1. a-ZrO2-HfO2-BaO-Sc2O3 (molar ratio 57:21.8:17.6:3.6): r2SCAN+rVV10 (remark: a learned potential made the glass) phonon entropy at room temperature 2.54 k_B per atom, phonon zero-point energy 64.1 meV atom⁻¹
2. Ti2VFe5B2 (P4/mbm): r²SCAN energy above the convex hull 147 meV atom⁻¹, atomisation energy per atom 5.28 eV/atom, total density of states (TDOS) at EF 0.40 per eV per atom, band-structure Sommerfeld coefficient γ_band 9.5 mJ/(mol K²), calculated density 7.18 g/cm^3
3. Ba2Ag7Ga2 (C2/m): r²SCAN energy above the convex hull 82 meV atom⁻¹, atomisation energy per atom 2.88 eV/atom, total density of states (TDOS) at EF 0.40 per eV per atom, band-structure Sommerfeld coefficient γ_band 10.4 mJ/(mol K²), calculated density 7.56 g/cm^3
4. LiNi (R-3m): PBEsol+DMFT Sommerfeld constant 11.428 mJ/(mol K²)
5. Mg8Ni2Ir (C2/m): r²SCAN energy above the convex hull 78 meV atom⁻¹, atomisation energy per atom 2.86 eV/atom, total density of states (TDOS) at EF 0.38 per eV per atom, band-structure Sommerfeld coefficient γ_band 9.8 mJ/(mol K²), calculated density 4.46 g/cm^3, spin-orbit-corrected formation energy per atom -0.119 eV/atom
6. VNiGe (Pnma): PBEsol+DMFT Sommerfeld constant 8.961 mJ/(mol K²)
7. Sc6CuC4 (Cmcm): r²SCAN energy above the convex hull 109 meV atom⁻¹, atomisation energy per atom 5.80 eV/atom, total density of states (TDOS) at EF 0.28 per eV per atom, band-structure Sommerfeld coefficient γ_band 7.4 mJ/(mol K²), calculated density 3.84 g/cm^3
8. CrO(PO4) (P4/n): harmonic phonons (r2SCAN+rVV10, with PBEsol+U's Born charges) edge wavenumber ratio ν_high/ν_low for the first gap in the r2SCAN lattice vibration spectrum (1 in the absence of a gap) 1.04, ZPVE (r²SCAN) 95.9 meV atom⁻¹, S_vib(298 K, r2SCAN) 100.8 J/(mol K), r2SCAN harmonic phonon heat capacity at 298 K 110.6 J/(mol K)
9. Ti3MnCo4 (R-3m): r²SCAN energy above the convex hull 0.0 meV atom⁻¹, atomisation energy per atom 4.93 eV/atom, total density of states (TDOS) at EF 0.40 per eV per atom, band-structure Sommerfeld coefficient γ_band 7.52 mJ/(mol K²), calculated density 6.97 g/cm^3
10. Be3N2 (Ia-3): r²SCAN Cv(50 K) 0.5 J/(mol K), Cv(100 K) 5.5 J/(mol K), Cv(200 K) 33.5 J/(mol K), Cv(298 K) 62.0 J/(mol K), Cv(600 K) 102.0 J/(mol K), Cv(1000 K) 116.0 J/(mol K) [measured: heat capacity 67.2 J/(mol K) (α, Mn2O3 type)]
11. ScNi5 (Cmmm): r²SCAN energy above the convex hull 71 meV atom⁻¹, atomisation energy per atom 4.75 eV/atom, total density of states (TDOS) at EF 0.71 per eV per atom, band-structure Sommerfeld coefficient γ_band 10.08 mJ/(mol K²), calculated density 7.93 g/cm^3
12. MnSO4·H2O (C2/c): r2SCAN+U S_vib(50 K) 13.5 J/(mol K), S_vib(100 K) 42.3 J/(mol K), S_vib(200 K) 98.1 J/(mol K), S_vib(298 K) 144.0 J/(mol K), S_vib(600 K) 252.0 J/(mol K), S_vib(1000 K) 346.5 J/(mol K) [measured: standard entropy 156 J/(mol K) for MnSO4(H2O)1 (monoclinic, 298 K)]
13. Li3Gd(BO3)2 (P21/c): r²SCAN Cv(50 K) 20 J/(mol K), Cv(100 K) 67 J/(mol K), Cv(200 K) 145 J/(mol K), Cv(298 K) 192 J/(mol K), Cv(600 K) 257 J/(mol K), Cv(1000 K) 282 J/(mol K)
14. Ni6AlSi (P4/mmm): r²SCAN energy above the convex hull 0.0 meV atom⁻¹, atomisation energy per atom 4.95 eV/atom, total density of states (TDOS) at EF 0.66 per eV per atom, band-structure Sommerfeld coefficient γ_band 12.40 mJ/(mol K²), calculated density 7.92 g/cm^3
15. AgGaTe2 (I-42d): GGA-PBEsol direction-averaged CLTE at room temperature 6.489 ppm/K, Grüneisen constant γ at room temperature 0.710, Cp at room temperature 96.96 J/(mol K), entropy at 298.15 K 177.44 J/(mol K) [measured: linear thermal expansion coefficient 4.2 10⁻⁶/K, standard entropy 186.8 J/(mol K) (298 K, EMF)]
16. YZn5 (P63/mmc): r²SCAN energy above the convex hull 18 meV atom⁻¹, atomisation energy per atom 2.24 eV/atom, total density of states (TDOS) at EF 0.25 per eV per atom, band-structure Sommerfeld coefficient γ_band 3.54 mJ/(mol K²), calculated density 6.91 g/cm^3
17. Sc5Co4Ga (P4/mmm): PBEsol+DMFT Sommerfeld constant 21.11 mJ/(mol K²)
18. Ba3Sr2Ca2 (C2/m): r²SCAN energy above the convex hull 16 meV atom⁻¹, atomisation energy per atom 1.98 eV/atom, total density of states (TDOS) at EF 0.33 per eV per atom, band-structure Sommerfeld coefficient γ_band 5.53 mJ/(mol K²), calculated density 2.77 g/cm^3
19. Mg2NiO4 (Imma): r2SCAN+U Cv(50 K) 6.3 J/(mol K), Cv(100 K) 29.4 J/(mol K), Cv(200 K) 86.8 J/(mol K), Cv(298 K) 121.8 J/(mol K), Cv(600 K) 158.2 J/(mol K), Cv(1000 K) 168.7 J/(mol K)
20. PdCoNiAuIn6 (Pm): PBEsol+DMFT Sommerfeld constant 12.98 mJ/(mol K²)
21. Ba2PdPt4In3 (P-4m2): r²SCAN energy above the convex hull 88 meV atom⁻¹, atomisation energy per atom 4.50 eV/atom, total density of states (TDOS) at EF 0.46 per eV per atom, band-structure Sommerfeld coefficient γ_band 10.8 mJ/(mol K²), calculated density 10.61 g/cm^3, spin-orbit-corrected formation energy per atom -0.654 eV/atom
22. CeMgPdSi2 (I-4m2): r²SCAN energy above the convex hull 0.0 meV atom⁻¹, atomisation energy per atom 4.60 eV/atom, total density of states (TDOS) at EF 0.30 per eV per atom, band-structure Sommerfeld coefficient γ_band 3.55 mJ/(mol K²), calculated density 5.80 g/cm^3
23. Ni5Pt6 (P1): PBEsol+DMFT at 600 K with a fixed double counting percentage of magnetic-ion-derived states at the poorer edge of the DMFT gap Eg, reported as 0 if Eg is zero or set by a wide band 0.00 %, electronic heat capacity coefficient by DMFT 87 mJ/(mol K²)
24. YScGe2O7 (C2): r²SCAN Cv(50 K) 30 J/(mol K), Cv(100 K) 84 J/(mol K), Cv(200 K) 160 J/(mol K), Cv(298 K) 201 J/(mol K), Cv(600 K) 250 J/(mol K), Cv(1000 K) 265 J/(mol K)
25. double perovskite Ba2MnWO6: harmonic phonons in HSE06 (as a correction to r2SCAN's, with PBEsol+U's Born charges) vibrational contribution to the entropy at T = 298 K at the HSE06 level 252 J/(mol K), harmonic vibrational specific heat Cv at T = 298 K calculated with HSE06 204 J/(mol K), upper-to-lower edge frequency ratio of the lowest phonon band gap (HSE06, 1 if no gap) 1.05, highest Γ-point phonon frequency without LO-TO splitting (HSE06) 836 1/cm, HSE06 most negative phonon frequency (0 if no imaginary modes) 0 1/cm, HSE06 frequency of the softest zone-centre optic mode (negative when imaginary) 84 1/cm [measured: highest zone-centre phonon 810 cm⁻¹ (powder, Raman)]
26. TiCoCuIr (F-43m): PBEsol+DMFT Sommerfeld constant 39.648 mJ/(mol K²)
27. Ba2SrCaPt (P4/mmm): r²SCAN energy above the convex hull 57 meV atom⁻¹, atomisation energy per atom 3.16 eV/atom, total density of states (TDOS) at EF 0.72 per eV per atom, band-structure Sommerfeld coefficient γ_band 8.45 mJ/(mol K²), calculated density 4.31 g/cm^3, spin-orbit-corrected formation energy per atom -0.406 eV/atom
28. RuRhAl2 (P4/mmm): PET-OMAD-S (machine-learned potential) lowest q = 0 optical phonon frequency ν_opt (minus sign if imaginary) 156.2 1/cm, direction-averaged CLTE at room temperature 8.539 ppm/K, linear thermal expansion coefficient perpendicular to the c axis at room temperature 8.829 ppm/K, c-axis coefficient of thermal expansion (CTE) at room temperature 7.958 ppm/K, Grüneisen constant γ at room temperature 1.806, Cp at room temperature 89.84 J/(mol K)
29. Co3Pt3Cu (Cm), +2.25% shear deformation between [001] and [010]: PBEsol+DMFT Sommerfeld constant 126.14 mJ/(mol K²)
30. Pt6Cu5Al (Cmmm): r²SCAN energy above the convex hull 4 meV atom⁻¹, atomisation energy per atom 5.14 eV/atom, total density of states (TDOS) at EF 0.40 per eV per atom, band-structure Sommerfeld coefficient γ_band 11.4 mJ/(mol K²), calculated density 15.48 g/cm^3, spin-orbit-corrected formation energy per atom -0.356 eV/atom
31. InSb2Te (C2/m): r2SCAN+rVV10 energy above the convex hull 90 meV atom⁻¹, atomisation energy per atom 2.82 eV/atom, total density of states (TDOS) at EF 0.36 per eV per atom, band-structure Sommerfeld coefficient γ_band 3.40 mJ/(mol K²), calculated density 6.81 g/cm^3, spin-orbit-corrected formation energy per atom -0.128 eV/atom
32. Ti2TeS2 (P21/m): r²SCAN energy above the convex hull 53 meV atom⁻¹, atomisation energy per atom 4.87 eV/atom, total density of states (TDOS) at EF 0.39 per eV per atom, band-structure Sommerfeld coefficient γ_band 4.55 mJ/(mol K²), calculated density 4.40 g/cm^3, spin-orbit-corrected formation energy per atom -1.356 eV/atom